Simulation summary

Within GGA-PBEsol, InNaSe₂ (I4̄2d, No. 122) is found to have a net spin moment of 0.00 μ_B/atom.
ZnRbAs (P6₃/mmc, No. 194) was studied in r²SCAN+rVV10, where its bulk modulus B equals 37 GPa.
Within GGA-PBEsol, GaHf₂ (I4/mcm, No. 140) is found to have a unit-cell edge length a of 6.604 Å, a unit-cell parameter c of 5.244 Å, a mass density of 12.39 g cm⁻³ and a mean NN distance of 2.756 Å. Measurements on it find a = 6.69, c = 5.294 Å (diffraction).
α-tin was studied in GGA-PBE, where its net spin moment equals 0.00 μ_B/atom.
MgZnO2 (R-3m) (+4.5% biaxial strain in the (0001) plane, other dimensions held) was studied in PBE+D3(BJ), where its strain energy Es equals 45.47 meV atom⁻¹ and its ⟨σ∥⟩ (tension positive) equals 15.03 GPa.
NaCl (sodium chloride) (at 6 gigapascals) was studied in PET-OMAD-S (machine-learned potential), where its longitudinal acoustic velocity (polycrystalline average) equals 5.635 km s⁻¹, its transverse sound velocity vt of the polycrystalline aggregate equals 2.930 km s⁻¹ and its ΘD (elastic) equals 367.3 K. Experiment gives NaCl (halite, Fm-3m) at ambient pressure a longitudinal speed of sound of 4.6 km/s, a transverse speed of sound of 2.63 km/s (isotropic polycrystal average) and a Debye temperature of 280 K.
Within r²SCAN, Zr₂HfN₃ (P2/m, No. 10) (-0.75% biaxial strain parallel to (001)) is found to have a calculated energy gap of 0.00 eV.
Within r²SCAN, Nb₃CP (Cmcm, No. 63) is found to have an E_f of -0.83 eV/atom.
Within vdW-DF-cx, zinc blende titanium carbide (F4̄3m, No. 216) is found to have an electron effective mass m* of 0.53 m0.
Within r²SCAN, CuCo₂Zr₆ (I4/mcm, No. 140) (remark: the magnetic order is undecided) is found to have a net spin moment of 0.00 μ_B/atom.
ZrCoAs (F-43m) was studied in AM05, where its lowest ω_opt(Γ) (< 0 if imaginary) equals 225.3 cm-1.
Within r²SCAN, Rb₂Al₂O₇B₂ (P3̄1c, No. 163) (temperature: 300) is found to have a largest principal value of the r2SCAN BTE lattice thermal conductivity tensor at 300 K of 1.52 W m⁻¹ K⁻¹, an isotope-pure κph at T = 300 K, averaged over directions (BTE, r2SCAN) of 1.27 W m⁻¹ K⁻¹, a 4ph scattering rate Γ_4ph normalised by the total rate for heat-carrying modes at 300 K (BTE with r2SCAN force constants) of 27 % and a phonon mean free path at 50% cumulative lattice thermal conductivity at 300 K (BTE, r2SCAN) of 1.6 nm.
Within r²SCAN+rVV10, pyrophanite (MnTiO3) (R-3) is found to have a net spin moment of 0.00 μ_B/atom.
rock salt barium telluride (Fm3̄m, No. 225) (+2% biaxial strain parallel to (001)) was studied in r²SCAN (remark: doubtful), where its electron effective mass m* equals 0.40 m0.
VZn3 (Pm-3m) (at 2 GPa) was studied in DFT-LDA, where its lowest ω_opt(Γ) (< 0 if imaginary) equals 167.1 cm-1.
AlLa₄Cl₃ (Pm3̄m, No. 221) was studied in GGA-PBEsol, where its Allen–Dynes logarithmic average frequency equals 9.6 meV, its London magnetic penetration depth of the defect-free crystal equals 66 nm, its intrinsic coherence length ξ0 equals 953 nm and its λep⟨(ħω)²⟩ equals 109 meV².
InBNSb (R3m, No. 160) was studied in PET-OMAD-S (machine-learned potential), where its E_f equals 0.05 eV/atom.
InAlN2 (R-3m) (on the lattice of ScAlN2) was studied in PET-OMAD-S (machine-learned potential), where its single-crystal elastic constant C44 equals 150.9 GPa, its polycrystalline Poisson's ratio ν (Hill average) equals 0.273, its longitudinal acoustic velocity (polycrystalline average) equals 8.457 km s⁻¹, its transverse sound velocity vt of the polycrystalline aggregate equals 4.727 km s⁻¹ and its ΘD (elastic) equals 733.8 K.
Within r²SCAN+rVV10, Na2CrMoN4 (I-4) is found to have a maximum local magnetic moment of 1.35 μB, a saturation magnetic polarisation Js of 0.00 T and a lowest energy among non-FM spin configurations, referenced to FM of -2 meV per magnetic atom.
Within r²SCAN+rVV10, Hg₃PCl₃ (P3̄m1, No. 164) is found to have an E_f of -0.62 eV/atom.
LaWN₃ (lanthanum tungsten nitride) (C222₁, No. 20) was studied in r²SCAN, where its atomic volume equals 21.3 Å3/atom.
Within r²SCAN, Be₂RuNi₂ (I4/mmm, No. 139) is found to have an E_f of -0.19 eV/atom.
Within r²SCAN, ZnTi₅Sb₃ (P6₃/mcm, No. 193) is found to have a mass density of 6.99 g cm⁻³, an energy relative to the most stable decomposition products of -46 meV atom⁻¹, a cohesive energy of the solid of 4.19 eV/atom and a DOS(EF) of 0.46 per eV per atom.
Be₄IBrF₆ (C2, No. 5) was studied in r²SCAN, where its Fröhlich polaron mass for electrons equals 0.707 m0, its Fröhlich electron–LO-phonon coupling constant α for the conduction band equals 1.88, its large-polaron binding energy Ep (electrons) equals 149.0 meV, its Fröhlich hole–LO-phonon coupling constant α equals 5.57, its average LO phonon energy equals 77 meV and its electronic dielectric constant used for the polaron calculation equals 2.27.
CuTi (P4/mmm, No. 123) (lattice parameters set to MoCu values) was studied in GGA-PBEsol, where its net spin moment equals 0.00 μ_B/atom.
Cs4Li2In2Pb7 (C2) was studied in r²SCAN, where its mass density equals 5.71 g cm⁻³, its energy relative to the most stable decomposition products equals 34 meV atom⁻¹ and its cohesive energy of the solid equals 2.35 eV/atom.
HfTe₃ (hafnium tritelluride) (P2₁/m, No. 11) was studied in rev-vdW-DF2, where its net spin moment equals 0.00 μ_B/atom.
Within r²SCAN+U, TcFeF₆ (P1̄, No. 2) is found to have a net spin moment of 0.12 μ_B/atom.
TiSiC₂ (P4̄m2, No. 115) (-2% biaxial strain parallel to (110)) was studied in GGA-PBEsol, where its (110) out-of-plane strain equals 2.664 %.
Within r²SCAN+rVV10, LiGaGe-type lithium zinc antimonide is found to have a mass density of 5.38 g cm⁻³, an energy relative to the most stable decomposition products of -52 meV atom⁻¹ and a cohesive energy of the solid of 2.47 eV/atom. Measurements on LiZnSb (P63mc) find a density of 5.222 g/cm³ (GaGeLi type).
Within GGA-PBEsol, fcc lanthanum (Fm3̄m, No. 225) (+2% biaxial strain parallel to (001)) is found to have an atomic volume of 34.2 Å3/atom. When unstrained La (Fm-3m) is measured, the volume is 37.30 Å³/atom (diffraction).
Within HSE, ReBaO₃N (Pnma, No. 62) is found to have a net spin moment of 0.00 μ_B/atom.